According to evGW@r2SCAN, barium zirconium oxide (R-3c, #167) has a calculated energy band gap of 5.27 eV. In the lab, BaZrO3 (perovskite, Pm-3m) shows a band gap of 5.0 eV (powder, optical spectroscopy). According to DFT (r2SCAN), NbNiPd (Pmmn, #59) has a NN Nb–Ni separation of 2.48 Å and a NN Nb–Pd separation of 2.74 Å. According to r2SCAN+rVV10, tetragonal thallium tetrafluoroaluminate (001)/ferroelectric orthorhombic hafnium oxide (100) has an ideal work of separation of 0.26 J m⁻², a shortest nearest-neighbour distance across the interface of 3.05 Å and an interfacial dipole of -0.54 eV. At the DFT (r2SCAN) level, O5TaV (P2_1/c, #14) shows a highest lattice vibrational frequency of 1070 cm^-1, a highest zone-centre LO frequency of 1070 cm^-1, a phonon band center of 387 cm^-1, a Debye temperature from the mean phonon frequency of 743 K, a width of the widest forbidden frequency range between phonon bands of 186 cm^-1 and a ZPE of 72.0 meV atom⁻¹. At the DFT (r2SCAN) level, the (20-23) facet of CaGa2 (P6_3/mmc, #194) shows a surface energy σ of 1.04 J m⁻². At the rev-vdW-DF2 level, C6Cr23 (Fm-3m, #225) shows a mean atomic volume of 10.0 A^3/atom. When it is measured, the volume is 10.41 Å³/atom (diffraction). At the optB86b-vdW level, orthorhombic germanium disulphide shows a calculated lowest direct bandgap of 2.31 eV. According to r2SCAN with HSE06 band edges, a Cl atom occupying an O lattice site (Cl_O) in O4Sn2Ti (P4_2/mbc, #135) (8h site at (0.1, 0.62, 0)) has an E_ZPL (hole capture, initial charge 0) of 1.41 eV, an E_rel (h⁺ capture at q = 0) of 0.51 eV, a mean energy of the phonons coupled to hole capture by a centre of charge 0 of 68 meV, a lower bound on the Huang–Rhys factor S for hole capture in charge state 0 of 7.5, a classical activation barrier to radiationless hole capture at a centre of charge 0 of 0.40 eV and a luminescence peak if a centre of charge 0 captures a hole radiatively of 0.90 eV. At the DFT (r2SCAN) level, zirconium orthogermanate (I4_1/a, #88) shows an E above hull of 0.0 meV atom⁻¹, a cohesive energy (E_coh) of 6.29 eV per atom and a theoretical density of 6.02 g/cm^3. At the r2SCAN + spin-orbit coupling level, CsAuThTe3 (Cmcm) shows a SOC-corrected r2SCAN band gap of 1.27 eV. At the r2SCAN+rVV10 level, the (20-1) facet of C6H2Cl3OTl (C2/c, #15) (top layer Cl, then TlHOCl, from the bulk band edges) shows a conduction band minimum below the vacuum level of 2.35 eV. According to DFT (r2SCAN), CuAl2-type AgIn2 has a Drude plasma frequency in the a direction of 8.3 eV and a ħω_p,c of 8.0 eV. According to DFT (r2SCAN), AuBa2Pd2 (Immm, #71) has an interband part of Im ε(ω) at a photon energy of 0.5 eV of 19, an interband part of Im ε(ω) at a photon energy of 0.75 eV of 23, an interband part of Im ε(ω) at a photon energy of 1 eV of 22, an interband part of Im ε(ω) at a photon energy of 1.25 eV of 16, an interband part of Im ε(ω) at a photon energy of 1.5 eV of 13 and an interband part of Im ε(ω) at a photon energy of 2 eV of 12. At the DFT (r2SCAN) level, B2CoNb2 (Cmmm, #65) shows a smallest boron–boron separation d_min of 1.80 Å, a NN Co–B separation of 2.37 Å and a NN Nb–B separation of 2.39 Å. According to DFT (r2SCAN), AuCa6Zn5 (Cmmm, #65) has a CIELAB lightness of 76, a colour parameter a* of 1, a yellowness (b*) of -1 and a C* value in CIELAB color space of 1. At the hybrid DFT (HSE06) level, hcp elemental ruthenium shows an electronic density of states near the Fermi level (within about 0.4 eV) of 0.603 states/eV per atom. At the r2SCAN+rVV10 level, GaSSb (Cmc2_1, #36) (remark: elastically unstable) shows a single-crystal elastic constant C44 of 1.1 GPa, a single-crystal elastic constant C55 of 21.7 GPa and a single-crystal elastic constant C66 of -4.7 GPa. According to DFT (r2SCAN), the (010) facet of wollastonite (monocalcium silicate) (P-1, #2) (top layer Si, then CaO) has a surface energy σ of 1.32 J m⁻². According to HSE03, γ-MoC (P-6m2) (+2% biaxial strain in the (0001) plane, other dimensions held) has a calculated energy band gap of 0.00 eV. As measured, unstrained MoC (NaCl type, Fm-3m) has a band gap of 0 eV (a metal, no gap). At the DFT (r2SCAN) level, Ti2NbCo (P4/mmm) shows a modulus of rigidity (G) of 49.4 GPa, a Young modulus of 134 GPa, a Poisson's ratio of 0.35, a theoretical density of 6.63 g/cm^3, a hydrostatic bulk modulus of 147 GPa and an elastic anisotropy index Aᵁ of 2.3. According to r2SCAN+rVV10, Y2BiTe (R-3m) (remark: metallic, and in good metals electrons carry most of the heat) has a Pugh ratio (K/G) of 1.75, a longitudinal speed of sound of 3.97 km/s, a transverse sound velocity of 2.26 km/s, a mean sound velocity v_m of 2.51 km/s, a Debye temperature of 241 K and a minimum lattice thermal conductivity of 0.49 W m⁻¹ K⁻¹. At the r2SCAN+U+rVV10 level, Cr2MoO8 (Cmm2, #35) shows an E above hull of 122 meV atom⁻¹ and a theoretical density of 3.79 g/cm^3. According to r2SCAN+rVV10 with HSE06 band edges, the H interstitial (H_i) in Ag2CdGeSe2Te2 (C2, #5) (in the growth limit that most favours this defect) has an E_form (E_F at midgap) of 1.32 eV. At the r2SCAN+rVV10 level, amorphous Si65Al30B5 oxynitride with 56% N (remark: a learned potential made the glass) shows a harmonic heat capacity at 100 K of 0.197 J g⁻¹ K⁻¹, a harmonic heat capacity at 150 K of 0.356 J g⁻¹ K⁻¹, a harmonic heat capacity at 200 K of 0.500 J g⁻¹ K⁻¹, a harmonic heat capacity at 250 K of 0.624 J g⁻¹ K⁻¹, a harmonic heat capacity at room temperature of 0.728 J g⁻¹ K⁻¹ and a harmonic heat capacity at 400 K of 0.882 J g⁻¹ K⁻¹.